Simulation summary

| compound | symmetry | case | observed | functional | result |
|---|---|---|---|---|---|
| Cu2TiTe3 | Imm2 | - | Cu2TiTe3 (C2/m): volume 23.34 Å³/atom (diffraction) | r²SCAN+rVV10 | cell volume per atom 26.2 Å^3/atom |
| hohmannite (Fe2O(SO4)2·8H2O) | - | - | - | r²SCAN+U+rVV10 | K_0 36 GPa |
| Mg3Ag4Ga2 | C2/m | - | - | DFT-r2SCAN | ΔE_f -0.13 eV per atom |
| Mo2NiPt | Pmm2 | - | - | DFT-r2SCAN | calculated band gap E_g 0.00 eV |
| zinc-blende MnP | - | - | MnP (Pnma): ordered moment 1.29 μB (for Mn), saturation moment per atom 0.65 μB (saturation moment per Mn atom) | DFT-r2SCAN | largest local moment 3.79 μB; net magnetization 1.12 T; abs(P(E_F)) 100 %; energy of the lowest non-ferromagnetic order relative to the ferromagnetic state 6 meV per magnetic atom |
| MgRh2Al | P4/mmm | - | - | DFT-r2SCAN | ΔE_f -0.89 eV per atom |
| Cs2ZnGe3Te8 | P2_12_12_1 | at the r2SCAN+rVV10 geometry | band gap 1.07 eV (orthorhombic) | G₀W₀@HSE06 | calculated band gap E_g 1.56 eV |
| CaVO3 | R-3c | - | CaVO3 (perovskite type, Pnma): density 4.291 g/cm³ (X-ray cell volume) | DFT-r2SCAN | density 4.358 g/cm3; average nearest-neighbour interatomic distance 1.996 angstrom; lattice parameter a 5.327 angstrom; unit-cell parameter c 12.94 angstrom; average distance from the V site to its 6 nearest neighbors 1.899 angstrom |